[DFT (PBEsol)] AuAg2Ga (P-6m2): atomic volume = 16.6 Å^3/atom
[MEAM (force field)] titanium (Ti) (P6/mmm, #191): atomic volume = 17.7 Å^3/atom; vs lab value: Ti (P63/mmc): volume = 17.64 Å³/atom (diffraction)
[r2SCAN meta-GGA] MgNi6Ge6 (P6/mmm): atomic volume = 13.2 Å^3/atom
[r2SCAN meta-GGA] LuNi4P2 (P4_2/mnm, #136): atomic volume = 12.4 Å^3/atom
[DFT (PBEsol)] wurtzite AlN (P63mc), -1.2% biaxial strain in the (0001) plane: atomic volume = 10.4 Å^3/atom; vs lab value: unstrained AlN (P63mc): volume = 10.43 Å³/atom (diffraction)
[DFT (PBE)] Bi2Th (P4/nmm, #129): atomic volume = 32.4 Å^3/atom; vs lab value: volume = 31.27 Å³/atom (diffraction)
[r2SCAN meta-GGA] CsH8Tc (C2/m, #12): atomic volume = 15.2 Å^3/atom
[DFT (PBE)] ordered SrZr0.5Ti0.5O3 (P4/mmm, #123): atomic volume = 13.4 Å^3/atom
[r2SCAN+rVV10] AlCsHgTe3 (C2/m, #12): atomic volume = 37.6 Å^3/atom
[r2SCAN+rVV10] BRh3Th (Pm-3m, #221): atomic volume = 15.2 Å^3/atom
[r2SCAN meta-GGA] AlLuO5Sr2 (Ima2, #46): atomic volume = 14.6 Å^3/atom
[r2SCAN meta-GGA] CaGa2O4 (P21/c): atomic volume = 13.2 Å^3/atom; vs lab value: volume = 13.29 Å³/atom (diffraction)